* barium pyroselenite in P2_1/c, electron transport: r²SCAN + SOC thermoelectric power at 300 K and a carrier density of 1e+18 cm⁻³ -683 μV K⁻¹, thermoelectric power at 300 K and a carrier density of 1e+19 cm⁻³ -485 μV K⁻¹, thermoelectric power at 300 K and a carrier density of 1e+20 cm⁻³ -286 μV K⁻¹, thermoelectric power at 300 K and a carrier density of 1e+21 cm⁻³ -95 μV K⁻¹
* Pm-3m FeCo(110) on Fm-3m ScSb(100): r²SCAN+rVV10 ideal work of separation (W_sep) 2.41 J m-2, smallest cross-interface atomic separation 2.57 Å, ΔΦ (FeCo relative to ScSb) 0.663 eV
* SrCaCu2Ge2 in P-3m1: r²SCAN real part of the dielectric function at 633 nm -4.6, imaginary part of the relative permittivity at 633 nm 16
* Al11O15N in P1, Mg on Al's site, site 1a at 0.53 0.0 0.48: r²SCAN with HSE06 band edges acceptor ionization energy (0/-1) 1.81 eV, (0/-1) thermodynamic transition level below the conduction band edge 4.14 eV
* L10 CoNi(100) surface in P4/mmm, top layer a half layer of Co, then Ni: r²SCAN outward shift δz of outer Co atoms with respect to mid-slab -0.15 Å
* C6H16B10 in P-1: r²SCAN+rVV10 average volume per atom 9 Å³/atom [lab value: volume 9.52 Å³/atom (296 K, diffraction)]
* YGa2Al in P4/mmm: r²SCAN average Bader volume per Y atom 15.3 Å3, average Bader volume per Ga atom 21.4 Å3, average Bader volume per Al atom 18.1 Å3
* BaGd2Se4 in Pnma: r²SCAN+rVV10 average on-site force constant of Ba 67 N/m, average on-site force constant of Gd 118 N/m, average on-site force constant of Se 88 N/m
* Ta2Si on Si(111), with segregated Ge: r²SCAN interfacial energy γ 1.47 J m-2
* neodymium orthotantalate in P2/c, temp. 300 K: r²SCAN lattice component of thermal conductivity (κl) 7.1 W/m-K, phonon thermal conductivity of the isotopically pure crystal 7.1 W/m-K, lattice thermal conductivity at a grain size of 100 nm 4.7 W/m-K, lattice thermal diffusivity (D_lat) 3.0 mm²/s, CV 2.40 MJ/(m³ K), heat-capacity-weighted anharmonic linewidth (% of frequency) 1.8
* C16H18Br2N2Zn in P2_1/m: r²SCAN+rVV10 E above hull 152 meV per atom, atomization energy per atom 4.74 eV per atom, density 1.84 g cm⁻³
* SnGe5 in Imm2, +4.5% biaxial strain parallel to (010), zero out-of-plane strain: r²SCAN nearest-neighbor distance averaged over all atoms 2.545 Å, shortest Ge nearest-neighbour distance 2.512 Å, distance from Ge to its farthest first-shell neighbor 2.705 Å
* Tl2PbSiO4 in Pmn2_1: r²SCAN+rVV10 electron band mass 0.77 m_e
* YRu6P4 in P-6m2: r²SCAN R(450 nm) 51 %, R(550 nm) 49 %, R(633 nm) 51 %, R(650 nm) 51 %
* CuGa3P2Se2 in P-4m2: r²SCAN (remark: signs depend on the cell's orientation) linear electro-optic coefficient r51 -2.48 pm/V, linear electro-optic coefficient r13 -2.43 pm/V
* GaAlO3 in Pna2_1: r²SCAN average volume per atom 10 Å³/atom